Calculated properties

1. tetragonal Cr3Al4 (101) surface [I4/mmm], top layer half a layer of Cr, then Al and Cr: r²SCAN outer atoms move out from slab middle (Cr) 0.19 Å
2. monoclinic Fe2Ni6Rh [C2/m]: r²SCAN mean Bader basin volume (Fe) 10.1 Å³, mean Bader basin volume (Ni) 11.0 Å³, mean Bader basin volume (Rh) 14.8 Å³
3. monoclinic ZrVO4 [C2/m]: r²SCAN+U hole mass (along b) 2.4 m_e
4. monoclinic Pd2Pt8In [C2/m]: r²SCAN field gradient Vzz (Pd) 1.39 ×10²¹ V/m², quadrupole coupling size (Pd) 22.3 MHz, highest NQR line (Pd) 6.66 MHz, field gradient Vzz (In) -2.53 ×10²¹ V/m², field gradient's asymmetry (In) 0.42
5. tetragonal BeHgGeTe4 [I-4]: mBEEF volume 31 Å³ per atom
6. monoclinic RbIBr4 [C2/c]: r²SCAN+rVV10 distance to the next valence band 0.09 eV
7. rhombohedral FeCuSb [R3m]: r²SCAN net magnetic moment 0.9 μB per atom [measured: FeCuSb (P4/nmm): saturation moment per atom = 0.5667 μB (polycrystal, 2 K, SQUID magnetometry)]
8. orthorhombic SiS2 [Ibam]: r²SCAN+D3(BJ) energy relative to the I-42d structure -1.33 meV/atom
9. BaPdS2 (110)/CuGaSe2 (101) heterojunction: r²SCAN+rVV10 with HSE06 band edges valence offset (film less substrate) 0.149 eV, conduction offset (film less substrate) -0.0129 eV
10. orthorhombic Ta2NbB4 [Immm]: PBEsol elastic Debye temperature 669.8 K
11. black phosphorus (P), at 300 K: r²SCAN+rVV10 median speed (heat carriers along the worst direction) 2.1 km/s, median lifetime (heat carriers along the worst direction) 32 ps
12. C14 TiCr2: r²SCAN interband ε2 (0.5 eV) 39, interband ε2 (0.75 eV) 65, interband ε2 (1 eV) 58, interband ε2 (1.25 eV) 50, interband ε2 (1.5 eV) 50, interband ε2 (2 eV) 34
13. SrMgAg2Ga [Imm2]: r²SCAN mean Bader charge (Sr) 1.38 e, mean Bader charge (Mg) 1.43 e, mean Bader charge (Ag) -0.95 e, mean Bader charge (Ga) -0.91 e
14. amorphous silicon lanthanum oxynitride (Si0.76La0.24O1.414N0.31): r²SCAN+rVV10 (remark: a learned potential made the glass) Cahill-Pohl minimum thermal conductivity at 300 K 0.99 W/(m K), Cahill-Pohl minimum thermal conductivity at high temperature 1.1 W/(m K), longitudinal speed of sound 5.45 km/s, transverse speed of sound 3.14 km/s
15. triclinic Sr6Ca2Co5Fe3O24 [P1]: r²SCAN+U nearest neighbours (Co–O) 1.77 Å, nearest neighbours (Fe–O) 1.86 Å, nearest neighbours (Ca–O) 2.38 Å, nearest neighbours (Sr–O) 2.51 Å
16. monoclinic Ag2Zn5Ga4 [C2/m]: r²SCAN formation energy 0.1 eV per atom